DFT results

When TiO2 (Pnma) is calculated with PBEsol, the volume is 16.5 Å³ per atom. Experiment gives TiO2 (P42/mnm) a volume of 10.39 Å³/atom (300 K, diffraction).

When Y2FeB (R3m, no. 160) is calculated with r2SCAN+rVV10, the colour CIELAB (L*) is 80, the colour CIELAB (a*) is -3, the colour CIELAB (b*) is 3 and the colour CIELAB (C*) is 5.